alpha-aluminium oxide, oxygen vacancy neighboring lanthanum on the aluminum site by DFT (r2SCAN) => (+/2+) double donor level above the valence band 3.35 eV, (0/+) donor level above the valence band 4.01 eV, (−/0) acceptor level above the valence band 6.12 eV, (2−/−) double acceptor level above the valence band 7.19 eV
tetragonal GdAgO (P4/nmm, no. 129) by MACE-MPA-0 (machine-learned potential) => arithmetic mean of the Voigt and Reuss shear moduli 31.80 GPa, E<sub>VRH</sub> 82.49 GPa, C<sub>11</sub> 117.9 GPa, C<sub>12</sub> 60.52 GPa, C<sub>13</sub> 39.88 GPa, C<sub>33</sub> 99.93 GPa
wurtzite GaN (P63mc), Cd on Ga's site next to Li on Ga's site by DFT (r2SCAN) (remark: the host may rearrange around Cd_Ga–Li_Ga(0)) => metastable (−/0) acceptor level above the valence band 0.25 eV
triclinic Bi<sub>4</sub>O<sub>7</sub> (P-1, no. 2), +1.5% biaxial strain parallel to (100) by DFT (r2SCAN) => lattice parameter along the a axis 6.725 Å, b 7.113 Å, c-axis length 7.935 Å, density 8.967 g/cm3, avg. NN distance r<sub>NN</sub> 2.128 Å, shortest Bi nearest-neighbour distance 2.058 Å [observed: Bi4O7 (P-1): a = 6.725, b = 6.995, c = 7.796 Å (295 K, synchrotron and neutron powder diffraction, on the paper's own axes)]
monoclinic RhCuSe<sub>4</sub> (P2/m, no. 10) by PBEsol+DMFT => calculated electronic band gap 0.0 eV
rhombohedral AgIn<sub>2</sub>Bi (R3m, no. 160) by r²SCAN+rVV10 => modulus of rigidity 12.7 GPa, Young's modulus (Y) 35.3 GPa, lateral contraction ratio ν 0.39, density 8.57 g/cm3, bulk modulus B 53.4 GPa, universal anisotropy index (5G_V/G<sub>R</sub> + K<sub>V</sub>/K<sub>R</sub> − 6) 0.84
monoclinic LaPd<sub>2</sub>Al<sub>8</sub> (C2/m, no. 12) by DFT (r2SCAN) => free-carrier plasma frequency 4.02 eV, root-mean-square Fermi velocity 7.71 ×10⁵ m/s, ρλ 24.8 ×10⁻¹⁶ Ω m², ħω_p,min 3.69 eV, plasma frequency along the direction where it is highest 4.28 eV, product of bulk resistivity and mean free path (ρ<sub>0λ</sub>) along the optimal axis 22.5 ×10⁻¹⁶ Ω m²
triclinic KLiSeO<sub>3</sub>·2H<sub>2</sub>O (P1, no. 1) by DFT (r2SCAN) => effective mass of electrons 1.40 m_0
orthorhombic CaLa<sub>2</sub>Au (Cmcm, no. 63) by DFT (r2SCAN) => formation enthalpy -0.4 eV/atom
monoclinic KAgSe<sub>2</sub> (C2/c, no. 15) by r²SCAN+rVV10 => effective mass of electrons 0.56 m_0
Na2PbSnCl6 (R3) by vdW-DF2 => mean atomic volume 30 Å3/atom
tetragonal Na<sub>6</sub>CuF<sub>8</sub> (I4/mmm, no. 139) by r²SCAN+U => copper 3d occupation number per atom 9.1, copper 3d band centre (filled states only, valence band top at zero) -3.19 eV, fluorine 2p occupation number per atom 5.8, fluorine 2p band centre (filled states only, valence band top at zero) -2.70 eV
Mn2FeGaN (P4/mmm) by rMS-RPBEl => mean atomic volume 12 Å3/atom
B2 YCd (Pm-3m, no. 221) by DFT (r2SCAN) => N_4d(E<sub>F</sub>) of Y in states/(eV·Y atom) 1.30, N_4d(E<sub>F</sub>) of Cd in states/(eV·Cd atom) 0.021
tetragonal YFeRuB<sub>2</sub> (I-4m2, no. 119) by DFT (r2SCAN) => elastic modulus c<sub>11</sub> 180 GPa, elastic modulus c<sub>12</sub> 67.1 GPa, elastic modulus c<sub>13</sub> 54.9 GPa, elastic modulus c<sub>33</sub> 155 GPa, elastic modulus c<sub>44</sub> 92.1 GPa, elastic modulus c<sub>66</sub> 128 GPa
rhombohedral Ni<sub>3</sub>VSb<sub>2</sub>(PO<sub>4</sub>)<sub>6</sub> (R3, no. 146), 121Sb Mössbauer spectrum by DFT (r2SCAN) => mean isomer shift δ with respect to InSb -6.71 mm/s